{"compound": "Rb2Na4Ag2SO3", "space_group": "Pm", "method": "r²SCAN", "ΔE_f [eV atom⁻¹]": -1.06}
{"compound": "junction between CaSnO3 and PbSn0.75Ti0.25O3, strained to GdScO3 (001)", "method": "a dielectric-dependent hybrid with spin–orbit coupling", "valence band discontinuity ΔE_v (positive if higher in the first layer) [eV]": -1.38, "calculated band gap E_g of the first layer [eV]": 4.95, "calculated band gap E_g of the second layer [eV]": 3.34}
{"compound": "Bi6Ti3TeO18", "space_group": "P1", "method": "r²SCAN", "calculated lowest direct bandgap [eV]": 2.90, "calculated SOC-corrected band gap [eV]": 2.84}
{"compound": "monoclinic HfO2", "system": "vacancy-assisted diffusion of substitutional Al on Hf sites, q=-5", "method": "RPA+ on HSE06's orbitals", "remark": "The guest and the vacancy have formal charges of one sign, so they may repel, and be kept together only by the definition; this method missed its lab check", "energy barrier to migration along [0 0 1] [eV]": 2.11}
{"compound": "(111)-oriented rock-salt CrN surface", "system": "terminated by a half layer of N, with Cr beneath", "method": "r²SCAN", "local magnetic moment of the topmost Cr atoms [Bohr magnetons]": 1.99}
{"compound": "Zr2RuPdSb2", "space_group": "I-42d", "method": "r²SCAN", "V_zz(Zr) [×10²¹ V/m²]": -3.23, "asymmetry parameter of the electric field gradient at Zr": 0.90, "Zr quadrupolar coupling constant C_Q (absolute value) [MHz]": 13.7, "position of the highest-frequency peak in the zirconium NQR spectrum [MHz]": 3.69, "V_zz(Ru) [×10²¹ V/m²]": 0.59, "asymmetry parameter of the electric field gradient at Ru": 0.00}
{"compound": "Ti3V2C5", "system": "(010) slab, approximately 8 Å thick", "method": "r²SCAN", "DOS near E_F (about ±0.2 eV) [states/eV per atom]": 0.251}
{"compound": "HfPt2O6", "space_group": "P-31m", "method": "PBEsol", "lowest ω_opt(Γ) (< 0 if imaginary) [cm^-1]": 154.9, "⟨ε_∞⟩": 8.055, "average lattice thermal conductivity at room temperature [W m⁻¹ K⁻¹]": 30.15, "in-plane (⊥ c) lattice thermal conductivity at room temperature [W m⁻¹ K⁻¹]": 34.12, "lattice thermal conductivity in the c direction at room temperature [W m⁻¹ K⁻¹]": 22.21, "Tr(κ_L)/3 at room temperature with zero isotopic mass variance [W m⁻¹ K⁻¹]": 30.45}
{"compound": "VSn2", "space_group": "Fddd", "method": "BLYP", "remark": "doubtful: it includes the strain energy of another functional's geometry", "ΔE_f [eV atom⁻¹]": 0.21}
{"compound": "KMgSbCl6", "space_group": "P312", "method": "PBEsol", "ΔE_f [eV atom⁻¹]": -1.52}
{"compound": "Y6Ge3SeS2", "space_group": "C2/m", "method": "r²SCAN", "average Y Bader charge [e]": 1.77, "average Ge Bader charge [e]": -2.03, "average Se Bader charge [e]": -1.47, "average S Bader charge [e]": -1.53}
{"compound": "CsEuI2Cl", "space_group": "P4/mbm", "method": "r2SCAN+rVV10", "energy above the convex hull [meV/atom]": 71, "cohesive energy (E_coh) [eV atom⁻¹]": 3.56, "crystallographic density D_x [g/cm3]": 4.28, "formation energy E_f calculated with spin–orbit coupling (SOC) [eV atom⁻¹]": -2.066}
{"compound": "amorphous Se62Ge38", "method": "r2SCAN+rVV10", "remark": "a learned potential made the glass; this method failed its lab check; its conductivities tend to be low", "k_AF (T = 300 K) [W m⁻¹ K⁻¹]": 0.176, "thermal diffusivity at room temperature [mm²/s]": 0.129}
{"compound": "BeO", "space_group": "P63mc", "method": "r²SCAN", "average volume per atom [Å³ per atom]": 6.9, "experiment": "BeO (P42/mnm): volume 6.97 Å³/atom (diffraction)"}
{"compound": "Cu5O4(PO4)2", "space_group": "P-1", "method": "r²SCAN", "effective mass of electrons at an angle of 48° to the normal of the (100) plane [m0]": 3.3, "electron effective mass at 30° from the normal to the ac plane [m0]": 5.4, "electron effective mass at 42° from the a axis [m0]": 11}
{"compound": "ReB2-type MnB2", "method": "r²SCAN", "remark": "The state that began with all its spins parallel has lost its moments, and lies 11 meV per spin above this order in r2SCAN, which is far less than parallel spins do in the model. So its spins don't follow the model, and none of these values can be relied on", "Curie-Weiss temperature θ_CW [K]": -239, "experiment": "MnB2 (P6/mmm): Curie-Weiss temperature 148 K"}